Computed values

Cu3PSe4 [Pmn21] | r2SCAN with spin–orbit coupling (remark: The undoped crystal's own electrons and holes change the coefficient by 10 μV/K or more up to 10¹⁹ per cm³ at 600 K and up to 10²⁰ at 900 K, and the second set's often at heavier doping and lower temperature too. Those values, of which some even have their sign reversed, hang on the gap, and on giving electrons and holes the same relaxation time. r2SCAN usually makes a gap too narrow. HSE06 gives these bands a gap of 1.02 eV) | ratio of electrical conductivity to relaxation time at 300 K without doping: 0.0023 ×10¹⁸ per Ω m s | ratio of electrical conductivity to relaxation time at 600 K without doping: 0.13 ×10¹⁸ per Ω m s | ratio of electrical conductivity to relaxation time at 900 K without doping: 0.80 ×10¹⁸ per Ω m s
niobium ditelluride [R3m] | HSE06 | theoretical band gap: 0.00 eV [experiment: NbTe2 (C2/m): band gap 0 eV (a metal, no gap)]